Calculated properties

1. 211 MAX phase AlNb2C: PET-MAD-S 1.6 (machine-learned potential) volume 14.5 Å^3/atom
2. MnMgN2 [Pnma, #62]: r²SCAN volume 10.7 Å^3/atom
3. RuTh2Ge2 [C2/m, #12]: r²SCAN volume 23.0 Å^3/atom
4. InLi3 [P4/mmm, #123]: DFT-LDA volume 17.1 Å^3/atom
5. Ti3O5 [C2/m, #12]: r²SCAN+rVV10 volume 11.2 Å^3/atom [experiment: Ti3O5 (Cmcm): volume 10.77 Å³/atom (diffraction)]
6. HfRbCsO3 [Cmcm, #63]: r²SCAN+rVV10 volume 20.9 Å^3/atom
7. L11 CuPt [R-3m, #166], at 15 GPa: MACE-MPA-0 (machine-learned potential) volume 13.1 Å^3/atom
8. CdTe, -2% biaxial strain in the (001) plane: GGA-PBEsol volume 33.7 Å^3/atom [experiment: unstrained CdTe (F-43m): volume 34.01 Å³/atom (diffraction)]
9. Ba2LiNaP2 [Ibam, #72]: HSEsol volume 25.8 Å^3/atom
10. Mo2NbCN2 [P-6m2, #187]: r²SCAN volume 10.4 Å^3/atom
11. KLiCd3O4 [Cm]: HSE volume 15.2 Å^3/atom
12. KFeO2 [R32]: r²SCAN+U volume 18.6 Å^3/atom [experiment: KFeO2 (Pbca): volume 15.55 Å³/atom (diffraction)]
13. UY3O6 [R-3, #148]: r²SCAN+U volume 15.7 Å^3/atom
14. ZrMg3Se4 [R-3m, #166]: r²SCAN+rVV10 volume 20.1 Å^3/atom
15. TaTiEu2O6 [P4/mmm, #123]: r²SCAN volume 12.5 Å^3/atom
16. GdAsO4 [Cmcm, #63]: r²SCAN+rVV10 volume 13.4 Å^3/atom